Formula, Symmetry, System, experiment, Functional, Remark, Highest phonon wavenumber at q = 0 (without LO–TO splitting) [cm^-1]
Ba3ZnTiWO9, "P6_3mc, No. 186", -, -, r2SCAN meta-GGA, without LO-TO splitting, 826
chalcopyrite zinc germanium arsenide, -, -, highest zone-centre phonon = 276 cm⁻¹ (room-temperature micro-Raman), DFT-LDA, without LO-TO splitting, 277
HfSnPtSe6, R3, -, -, PET-OMat-S+D3(BJ) (machine-learned potential), doubtful: it relaxed to a cell whose proportions differ from the given one's by over 8%; without LO-TO splitting, 224
BaNi2F6, "P-31m, No. 162", -, -, r2SCAN+U, without LO-TO splitting, 459
Ca2In2Se5, "P-3m1, No. 164", -, -, PET-MAD-S 1.6+D3(BJ) (machine-learned potential), without LO-TO splitting, 290
Ba3Zr2S7, "I4/mmm, No. 139", -, -, r2SCAN+rVV10, without LO-TO splitting, 382
CIPSe, "P-31c, No. 163", -, -, r2SCAN+rVV10, has imaginary modes; without LO-TO splitting, 457
AgCuZnGeTe4, "I-4, No. 82", under biaxial strain of -0.75% in the (001) plane, -, MACE-MPA-0 (machine-learned potential), without LO-TO splitting, 193
FeGa, Pm-3m, -, -, r2SCAN meta-GGA, without LO-TO splitting, 241
Pd2NbAl, "P4/mmm, No. 123", -, -, r2SCAN meta-GGA, without LO-TO splitting, 310
CsH2N, "Cm, No. 8", under biaxial strain of +1% in the (100) plane, -, HSE06 hybrid DFT, without LO-TO splitting, 3476
Mg2In2Se5, "P-3m1, No. 164", -, -, PET-MAD-S 1.6+D3(BJ) (machine-learned potential), without LO-TO splitting, 311
HgPbS2, "P-4m2, No. 115", at 2 GPa, -, DFT-LDA, without LO-TO splitting, 272
periclase (magnesium oxide), -, uniaxial strain ε = +1.5% along [111], "unstrained MgO (rocksalt, Fm-3m): highest zone-centre phonon = 396.5 cm⁻¹ (single crystal, 295 K, infrared reflectance)", r2SCAN meta-GGA, without LO-TO splitting, 397
potassium tantalate, "R-3, No. 148", -, "KTaO3 (Pm-3m): highest zone-centre phonon = 546 cm⁻¹ (single crystal, 300 K, hyper-Raman scattering)", MACE-MPA-0 (machine-learned potential), without LO-TO splitting, 761
AuPS2, "Pm, No. 6", -, -, r2SCAN+D3(BJ), without LO-TO splitting, 594
CaZrPd2, "P4/mmm, No. 123", -, -, GGA-PBEsol, without LO-TO splitting, 209
Ga2Se2Te, "I4_1md, No. 109", -, -, PBEsol+SOC, without LO-TO splitting, 282
MgGa2TeSe3, "P1, No. 1", -, -, r2SCAN+rVV10, without LO-TO splitting, 285
gold(III) phosphate, "C2/c, No. 15", -, -, r2SCAN meta-GGA, without LO-TO splitting, 1085
TaW5Ti, Fmm2, -, -, MACE-MPA-0 (machine-learned potential), without LO-TO splitting, 228
chalcopyrite copper gallium telluride, "I-42d, No. 122", uniaxial strain ε = +2% along [100], -, GGA-PBEsol, without LO-TO splitting, 204
AgRhTe2, "R-3m, No. 166", -, -, GGA-PBEsol, without LO-TO splitting, 231
ordered Sn0.125Ge0.125Si0.75, "Pmm2, No. 25", at 2 GPa, -, GFN1-xTB (tight binding), without LO-TO splitting, 482
C9H6FeO8, P-1, at 1 GPa, -, rVV10, without LO-TO splitting, 3119
K2SeCl4, "I4/mmm, No. 139", in the unit cell of K2TeCl4, -, SevenNet-l3i5 (machine-learned potential), without LO-TO splitting, 248
Sc2HfO5, "C2/c, No. 15", -, -, SevenNet-0 (machine-learned potential), without LO-TO splitting, 701
BaZnO2, P3121, -, -, r2SCAN meta-GGA, without LO-TO splitting, 629
beta-Mn2V2O7, C2/m, -1.6% biaxial strain in the (001) plane, -, r2SCAN meta-GGA, without LO-TO splitting, 815
In4NP2As, "P-4m2, No. 115", -, -, GGA-PBEsol, without LO-TO splitting, 393
Zr6OsNi, "I4/mmm, No. 139", -, -, MACE-MPA-0 (machine-learned potential), without LO-TO splitting, 172
Sn4TeS3, Pm, -, -, r2SCAN+rVV10, without LO-TO splitting, 280